Simulation summary

With r2SCAN+rVV10, we obtain for Cu3Au(111) on WC-ended W2C(110) (ζ-Fe2N structure) a work of separation of 3.35 J m-2, an effective work of adhesion min(W_sep, 2γ_metal) of 3.26 J m-2, a contact angle (CA) of 0 degrees and an interlayer distance at the interface of 1.49 angstrom.
With r²SCAN, we obtain for IrCuAg (space group P4/nmm) an absorption cross section per unit volume of a small sphere in water from 400 to 700 nm of 13 μm²/μm³ and an absorption cross section per unit volume of a small sphere in water from 700 to 1350 nm of 2.9 μm²/μm³.
Calculations on Mg2Mn(PO4)2 (space group P21/c) (at 600 K) with r2SCAN+U yield an intragranular κ_lat along the a axis (grain size 100 nm) of 2.7 W m⁻¹ K⁻¹, a single-grain lattice thermal conductivity κ_l (b axis, 100 nm grain) of 2.2 W m⁻¹ K⁻¹ and a κ_L ∥ c (within one 100 nm grain) of 2.6 W m⁻¹ K⁻¹.
With r²SCAN, we obtain for RhZn₃ (space group Pm3̄m) a lightness in the CIE L*a*b* color space of 71, an a* (CIELAB colour) of 16, a b* (CIELAB color) of 15 and a metric chroma C*_ab of 22.
With r²SCAN, we obtain for Si on Hf's site next to interstitial H in HfSiO4 (space group I41/amd) a pairing energy (Si_Hf⁺ + Hᵢ⁺ → (Si_Hf-Hᵢ)²⁺, energy released on pairing) of 0.73 eV, a pairing energy (Si_Hf⁰ + Hᵢ⁺ → (Si_Hf-Hᵢ)⁺, energy released on pairing) of 1.04 eV and a pairing energy (Si_Hf⁰ + Hᵢ⁻ → (Si_Hf-Hᵢ)⁻, energy released on pairing) of 2.55 eV.
Calculations on C₁₀H₁₀CoI (space group Cmcm) with r2SCAN+rVV10 yield a DOS effective mass m_d* of the conduction band of 2.6 m₀, a N_c at 300 K of 1e+20 cm⁻³, a ΔE to next CB of 0.00 eV, a hole effective mass m_p* of 6.4 m₀, an effective hole mass for density of states calculations of 8.4 m₀ and a N_v at 300 K of 6.1e+20 cm⁻³.
Calculations on orthorhombic Ca₂SnO₄(101) contacted by tetragonal Pt₂Si(112) with r2SCAN+rVV10 with HSE06 band edges (remark: this method failed a lab check: a barrier's change between two metals on one substrate) yield an electron Schottky barrier of 1.45 eV and a hole Schottky barrier of 3.02 eV.
Calculations on BiTeSe₃ (space group P2₁/m) (at p = 1.5 GPa) with r²SCAN yield a unit-cell parameter a of 6.794 angstrom, a unit-cell parameter b of 4.337 angstrom, a c-axis lattice parameter of 10.46 angstrom, a volumetric mass density of 6.264 g/cc, a mean nearest-neighbour distance of 2.724 angstrom and a minimum distance from Se to its nearest neighbors of 2.475 angstrom.
With r²SCAN, we obtain for CaAg₂US₄ (space group Cm) a hole effective mass along b of 3.0 m₀ and a hole effective mass along the c axis of 3.5 m₀.
With r²SCAN, we obtain for barium bismuth oxide (space group R3) a softest optical mode frequency at q = 0 (negative if unstable) of 90.40 cm-1, a ⟨ε_∞⟩ of 4.722, a static refractive index n(0) averaged over directions of 2.173 and a linear birefringence (e-ray index minus o-ray index) of -0.267. As measured, BaBiO3 (C2/m) has an electronic permittivity of 5 (fit of reflectivity spectra).
With GLLB-SC, we obtain for 3C-SiC (space group F-43m) an effective mass of electrons of 0.30 m₀. In the lab, it shows an electron mass of 0.31 m_e (zincblende).
Calculations on Ag2Cr2SnS6 (space group C2) with r²SCAN yield an effective mass of electrons of 0.81 m₀.